DFT results

We ran r²SCAN+rVV10 on LuHCl (R-3m) and found that its 5d-projected electron count per Lu site in the occupied bands is 2.0, its lutetium 5d band centre (filled states only, Fermi level at zero) is -4.90 eV, its 4f-projected electron count per Lu site in the occupied bands is 14, its lutetium 4f band centre (filled states only, Fermi level at zero) is -6.44 eV, its 1s-projected electron count per H site in the occupied bands is 1.1 and its hydrogen 1s band centre (filled states only, Fermi level at zero) is -7.19 eV.

When SnS<sub>2</sub> (R-3m) is calculated with r²SCAN+rVV10, the S<sub>11</sub> + S<sub>12</sub> at 0 K is 6.24 1/TPa, the compliance coefficient S13 (0 K) is -2.49 1/TPa and the compliance coefficient S33 (0 K) is 39.0 1/TPa.

When Rh<sub>2</sub>CuZn (Cm) is calculated with DFT (r2SCAN), the mean Bader atomic volume of rhodium is 15.2 Å³, the mean Bader atomic volume of copper is 11.2 Å³ and the mean Bader atomic volume of zinc is 10.9 Å³.

We ran DFT (r2SCAN) on SrMg<sub>5</sub>Ir<sub>2</sub> (Immm) and found that its ΔE<sub>f</sub> is -0.31 eV atom⁻¹.

When a Bi substitutional on Ag in Ti<sub>2</sub>Ag (I4/mmm) (sublattice concentration 1/9) is calculated with optPBE-vdW, the substitution energy is 0.23 eV.

We ran DFT (PBEsol) on ordered chalcopyrite ZnSnP<sub>2</sub> (+2.4% equibiaxial strain in (100)) and found that its lowest zone-center optical phonon frequency (negative if imaginary) is 81.12 cm⁻¹, its mean κ<sub>lat</sub> (T = 300 K) is 33.91 W/(m·K), its κ<sub>lat</sub> ⊥ c at 300 K is 33.05 W/(m·K), its κ<sub>L</sub>,c(300 K) is 35.64 W/(m·K) and its isotopically pure lattice thermal conductivity κ<sub>pure</sub> at 300 K, averaged over x, y and z is 38.58 W/(m·K). In the lab, unstrained ZnSnP2 (I-42d) shows a thermal conductivity of 4.2 W/(m K) (polycrystal, 300 K, flash thermal diffusivity).

We ran DFT (r2SCAN) on Ru<sub>4</sub>Ir<sub>5</sub> (I4/mmm) and found that its rigidity modulus is 243 GPa, its Young's modulus E is 596 GPa, its Poisson ratio is 0.23, its theoretical density is 18.1 g cm⁻³, its K is 363 GPa and its universal elastic anisotropy (A<sub>U</sub>) is 0.23.

When GdCo<sub>3</sub>Ga<sub>2</sub> (P6/mmm) is calculated with DFT (r2SCAN), the mean Bader atomic volume of gadolinium is 16.9 Å³, the mean Bader atomic volume of cobalt is 14.1 Å³ and the mean Bader atomic volume of gallium is 15.3 Å³.